Calculated properties

Mg2FeNb2O8 in C2/c / HSE / calculated band-gap energy: 2.7 eV
Li₂HCl in R3̄m, no. 166 / WC / m_h* (harmonic average over directions): 0.778 m_0
NdNiGa₂ in Cmmm, no. 65 / r²SCAN / absorptive part of the interband relative permittivity at 0.5 eV: 36 / absorptive part of the interband relative permittivity at 0.75 eV: 30 / absorptive part of the interband relative permittivity at 1 eV: 25 / absorptive part of the interband relative permittivity at 1.25 eV: 22 / absorptive part of the interband relative permittivity at 1.5 eV: 19 / absorptive part of the interband relative permittivity at 2 eV: 12
Zn3Ir3Co2 in Pmmm, 1 + 1 superlattice / MACE-MPA-0 (machine-learned potential) / shear modulus (VRH average): 55.35 GPa / Young's modulus (Voigt–Reuss–Hill average): 151.2 GPa / Hill-averaged Poisson ratio: 0.365 / longitudinal wave velocity of the polycrystalline aggregate: 4.357 km s⁻¹ / v_t (polycrystal): 2.006 km s⁻¹ / θ_D^el: 283.0 K
WFe₃Ni₁₂ in P4/mmm, no. 123 / r²SCAN / net magnetization: 0.0 μ_B/atom
Ni₅RhPt₄ in P4/mmm, no. 123 / r²SCAN / magnitude of m_s(Ni) with SOC: 0.95 μB / magnitude of m_s(Rh) with SOC: 0.99 μB / magnitude of m_s(Pt) with SOC: 0.36 μB / net spin moment with SOC: 6.78 μB per formula unit
Ag₆SiO₄(SO₄) in I4₁/amd, no. 141, (0 0 1) face, terminated by 4 O, with Ag beneath / r²SCAN / vacuum work function: 7.1 eV
UB4 in P4/mbm / r2SCAN+rVV10 / cell volume per atom: 10 Å³ per atom; vs lab value: volume 9.97 Å³/atom (diffraction)
Mg3NiAu4 in P4/mmm / r²SCAN / absorptive part of the interband relative permittivity at 0.5 eV: 96 / absorptive part of the interband relative permittivity at 0.75 eV: 61 / absorptive part of the interband relative permittivity at 1 eV: 37 / absorptive part of the interband relative permittivity at 1.25 eV: 29 / absorptive part of the interband relative permittivity at 1.5 eV: 24 / absorptive part of the interband relative permittivity at 2 eV: 18
LuIn3 in Pm-3m, interstitial H / r²SCAN / binding energy of a single interstitial H atom: -0.69 eV / ΔV_rel(H_i): 6.9 Å³ / change in total magnetic moment of the cell on adding one H atom: 0.00 μB
α-quartz SiO₂ in P3₂21, no. 154, S_O-Va_O pair / HSE (remark: S_O–v_O(+2) has rearranged away from the named sites; S_O–v_O(+2) may not be converged) / binding energy of the complex (positive means attraction) for S_O⁰ + Va_O²⁺ -> (S_O–Va_O)²⁺: 0.87 eV
Er₂C₂Te in C2/c, no. 15 / HSE (remark: 4f levels left out) / calculated band-gap energy: 0.0 eV
Ta2Mo3Fe in R-3m / GGA-PBEsol / net magnetization: 0.3 μ_B/atom
GdPt₂In (101̄0) surface in P6₃/mmc, no. 194, thickness t = 11.8 Å / HISS / net magnetization: 1.8 μ_B/atom
Al₂₅Si₁₂.₅O₆₂.₅ glass (at.%), Ge_Al defect, average over sites, Fermi level at the valence band maximum, relative to elemental Ge and face-centred cubic Al / r²SCAN (remark: the same calculation in HSE06 failed its lab check; a learned potential made the glass) / formation energy E^f[X^q] at q = +1: 2.85 eV / formation energy E^f[X^q] at q = 0: 5.60 eV / formation energy E^f[X^q] at q = -1: 7.99 eV
Mo₂NCl₇ in P1̄, no. 2 / HSE / calculated band-gap energy: 1.4 eV
Rb6CaBr8 in R-3 / r2SCAN+rVV10 / ab-plane effective electron mass: 0.41 m_0 / conduction-band effective mass along c: 0.38 m_0
TlCr₂PaO₈ in C2/m, no. 12 / HSE / magnitude of the largest Cr magnetic moment within atomic spheres: 0.75 μB
Cu₅Au₅Sn₂ in P2, no. 3, 1/1 superlattice / GGA-PBEsol / ΔH_f: 0.0 eV/atom
EuNi2Ga3 in Cmcm / r²SCAN (remark: metallic, and in good metals electrons carry most of the heat) / bulk-to-shear modulus ratio: 1.96 / longitudinal elastic wave velocity (v_l): 4.56 km s⁻¹ / shear wave velocity: 2.51 km s⁻¹ / average sound velocity: 2.80 km s⁻¹ / θ_D: 328 K / minimum lattice contribution to the thermal conductivity: 0.83 W/(m K)
Mg₃Ni₂Cu in Cmmm, no. 65 / r²SCAN / Ni 3d PDOS at E_F (states/eV/Ni atom): 0.60 / Cu 3d PDOS at E_F (states/eV/Cu atom): 0.068
SnGeO₄ in Cmmm, no. 65, Al_Sn defect / r2SCAN with HSE06 band edges (remark: further charges may be stable) / (0/-) defect level above the top of the valence band: 1.06 eV / (0/-) defect level below the bottom of the conduction band: 1.91 eV
HfOSe in P4/nmm, no. 129 / SevenNet-0 (machine-learned potential) / cell volume per atom: 15 Å³ per atom
Zr4FeAu in P4/mcc / r²SCAN (remark: metallic, and in good metals electrons carry most of the heat) / bulk-to-shear modulus ratio: 3.81 / longitudinal elastic wave velocity (v_l): 4.19 km s⁻¹ / shear wave velocity: 1.85 km s⁻¹ / average sound velocity: 2.09 km s⁻¹ / θ_D: 228 K / minimum lattice contribution to the thermal conductivity: 0.59 W/(m K)
BaPdSb in P6₃/mmc, no. 194 / r2SCAN+rVV10 / 11 component of the elastic stiffness tensor in Voigt notation: 106 GPa / 12 component of the elastic stiffness tensor in Voigt notation: 72.7 GPa / 13 component of the elastic stiffness tensor in Voigt notation: 29.2 GPa / 33 component of the elastic stiffness tensor in Voigt notation: 74.9 GPa / 44 component of the elastic stiffness tensor in Voigt notation: 24.4 GPa
monoclinic Cu$_{2}$HfTe$_{2}$Se in C2/m, No. 12, substitutional erbium impurity at the copper site, site 4i at 0.05 0 0.16, in the growth that favours it most / r2SCAN with HSE06 band edges (remark: further charges may be stable) / formation energy in the +2 charge state with the Fermi level at the valence band maximum: 1.35 eV
Sr₅(BO₃)₃Br in C222₁, no. 20 / r²SCAN / ω_LO,max: 1354 1/cm
La2NiGa10 in I4/mmm / r²SCAN / ρλ along the worst axis: 62.9 ×10⁻¹⁶ Ω m²
CeIrIn₂ in Cmcm, no. 63 / r²SCAN / calculated band-gap energy: 0.0 eV
Sr₂ScRuO₆ in C2/m, no. 12 / r²SCAN / rigidity modulus: 68 GPa / modulus of elasticity: 179 GPa
LaAgOSe in P4/nmm, no. 129 / r²SCAN / rigidity modulus: 36.2 GPa / modulus of elasticity: 93.4 GPa / Poisson's ratio (μ): 0.29 / mass density: 7.07 g/cc / hydrostatic bulk modulus: 71.6 GPa / A^U: 0.37
Sr₃Ir₄Sn₄ in I4̄3m, no. 217 / r²SCAN / shortest Ir–Sn bond length: 2.57 Å / shortest Sr–Sn bond length: 3.33 Å